{"compound": "YCuSn", "space_group": "#186", "method": "r2SCAN", "mass density [g/cm³]": 6.98, "cohesion energy [eV/atom]": 4.43, "electronic density of states at the Fermi level N(E_F) [per eV per atom]": 0.12}
{"compound": "YAl₂", "space_group": "#194", "method": "r2SCAN", "mean absorption cross section per unit volume of a small sphere in water at wavelengths from 700 to 1350 nm [μm² per μm³]": 5.2, "mean absorption cross section per unit volume of a small sphere in water at wavelengths from 400 to 700 nm [μm² per μm³]": 11.5}
{"compound": "HfSSe", "space_group": "#10", "method": "r²SCAN+D3(BJ)", "theoretical smallest direct gap [eV]": 1.109}
{"compound": "Ca2HgGa", "space_group": "Fm-3m", "method": "PBEsol with the coupling to phonons", "γ [mJ/(mol K²)]": 7.39}
{"compound": "Sr5Pb2S2I10", "space_group": "P3m1", "method": "r²SCAN+rVV10", "mass density [g/cm³]": 4.78, "ΔE vs. competing phases [meV per atom]": 36, "cohesion energy [eV/atom]": 3.57}
{"compound": "KH₂Br₃", "space_group": "#15", "method": "r²SCAN+rVV10", "average volume per atom [Å³/atom]": 24.8}
{"compound": "hcp Ti", "system": "-0.8% equibiaxial strain in (0001)", "method": "PBEsol", "remark": "without LO-TO splitting", "ω_max(Γ) [cm^-1]": 191}
{"compound": "ZrCo4P2", "space_group": "P42/mnm", "method": "PBEsol", "remark": "the magnetic order is undecided", "net magnetization [μ_B/atom]": 0.12}
{"compound": "Ca3(SO4)2(TeO3)", "space_group": "P1", "method": "r2SCAN", "theoretical VBM–CBM gap [eV]": 5.15}
{"compound": "AgCuNiSn", "system": "(110) film, ≈9 Å thick, Sn → Sb substitution at the outermost Sn sites", "method": "PBEsol", "density of states N(E) averaged over approximately E_F ± 0.2 eV [states/eV per atom]": 0.432}
{"compound": "B2 CsBr", "method": "PET-OMAD-S (machine-learned potential)", "Voigt–Reuss–Hill shear modulus [GPa]": 9.07, "VRH Young's modulus [GPa]": 22.76, "c11 [GPa]": 30.14, "c12 [GPa]": 8.05, "c44 [GPa]": 7.96, "highest Γ-point phonon frequency of the simulation cell [cm^-1]": 73.48, "measured": "shear modulus 8.8 GPa (cubic, 293 K, polycrystal average from single-crystal data), Young's modulus 22 GPa, C11 30.63 GPa (CsCl type, single crystal, 298 K, adiabatic), C12 7.8 GPa (single crystal, 298 K, adiabatic), C44 7.6 GPa (CsCl type, single crystal, 286 K)"}
{"compound": "MnZnSb", "space_group": "#11", "method": "r2SCAN", "average volume per atom [Å³/atom]": 19.0}
{"compound": "HfMoSi", "space_group": "#156", "method": "PET-MAD-S 1.6 (machine-learned potential)", "B_0 [GPa]": 145}
{"compound": "K2FeVO5", "space_group": "C2", "method": "r²SCAN+U", "mass density [g/cm³]": 2.79, "ΔE vs. competing phases [meV per atom]": 68}
{"compound": "MnS₂", "space_group": "#11", "method": "PBE", "site magnetic moment (max.) [μB]": 2.53, "μ_0M_s [T]": 0.00, "spin polarization ratio at the Fermi energy (absolute value) [%]": 0.0, "energy advantage of parallel spin alignment over the best alternative arrangement [meV per magnetic atom]": -41.7, "measured": "MnS2 (pyrite, Pa-3): ordered moment 5 μB (for Mn)"}
{"compound": "rocksalt BaS", "system": "+2% equibiaxial strain in (001)", "method": "PBE", "theoretical VBM–CBM gap [eV]": 2.16, "measured": "unstrained BaS (Fm-3m): band gap 3.81 eV (an indirect gap, at an unstated temperature)"}
{"compound": "MgIn₃", "space_group": "#59", "method": "PBE", "net magnetization [μ_B/atom]": 0.00}
{"compound": "AgCuSn", "space_group": "#216", "system": "lattice parameters set to AgCuAl values", "method": "revPBE", "density of states N(E) averaged over approximately E_F ± 0.2 eV [states/eV per atom]": 0.333, "Fermi velocity averaged over the Fermi surface [10⁵ m/s]": 12.34}
{"compound": "TlGaTeS", "space_group": "#160", "system": "sheet, 4-layer stack", "method": "r²SCAN+SOC", "remark": "doubtful: it includes the strain energy of another functional's geometry", "cleavage energy E_cl [J m⁻²]": 0.03}
{"compound": "NaPbIO₆", "space_group": "#149", "system": "(0001) surface plane", "method": "HSE06, with the vacuum from r²SCAN+rVV10", "surface IP_HSE06 [eV]": 7.58, "E_vac − E_CBM (HSE06, most stable face) [eV]": 4.37}
{"compound": "RhVO4", "space_group": "P21", "system": "gap: HSE06, wavelength: 589, thickness: 500", "method": "an independent-particle absorption spectrum (r²SCAN, shifted to HSE06's gap)", "theoretical energy of the absorption threshold above the fundamental gap [eV]": 0.12, "spread of the absorption onset energy E_onset between polarisations [eV]": 0.19, "absorption coefficient at 589 nm [per μm]": 28.74, "theoretical maximum solar cell efficiency for a film 500 nm thick [%]": 28.0, "real refractive index (589 nm)": 4.18, "birefringence at a wavelength of 589 nm": 0.242}
{"compound": "ScTi2S4Cl3", "space_group": "P-3", "method": "r²SCAN+D4", "theoretical Kane energy at the minimum direct band gap [eV]": 0.00}
{"compound": "TaNb₂", "space_group": "#227", "method": "r2SCAN", "B_0 [GPa]": 190}
{"compound": "SbAs", "space_group": "#160", "method": "r²SCAN+rVV10, from the optical spectrum", "conduction-electron plasma energy [eV]": 2.26}
{"compound": "Mn₂TiMoO₆", "space_group": "#1", "method": "r²SCAN+U", "E_f [eV/atom]": -2.40}
{"compound": "Mg₂ZrTiO₆", "space_group": "#146", "method": "r²SCANh", "theoretical VBM–CBM gap [eV]": 5.27}
{"compound": "C₈H₆O₄S₂", "space_group": "#2", "method": "r²SCAN+D4", "average volume per atom [Å³/atom]": 10.7}
{"compound": "Ta₂Co₃Ir", "space_group": "#164", "method": "PBE", "mass density [g/cm³]": 14.96, "ΔE vs. competing phases [meV per atom]": 31, "cohesion energy [eV/atom]": 6.77, "electronic density of states at the Fermi level N(E_F) [per eV per atom]": 0.73}
{"compound": "RbAgSiP2", "space_group": "Fmmm", "method": "r2SCAN", "average volume per atom [Å³/atom]": 27.8}
{"compound": "Be(SeCN)₂", "space_group": "#43", "method": "r²SCAN, of the electrons alone, at long wavelengths", "optical birefringence": 0.363, "index of refraction": 1.734}
{"compound": "hcp Cd", "method": "WC", "average volume per atom [Å³/atom]": 20.7, "measured": "volume 21.59 Å³/atom (diffraction)"}
{"compound": "C in Ga₂₁In₁₅N₃₆ (700 nm thick, doping 1E17 cm-3)", "method": "HSE06 with charge correction, band edges from PBE+U corrected to HSE06", "defect level (VBM = 0) [eV]": 0.7837}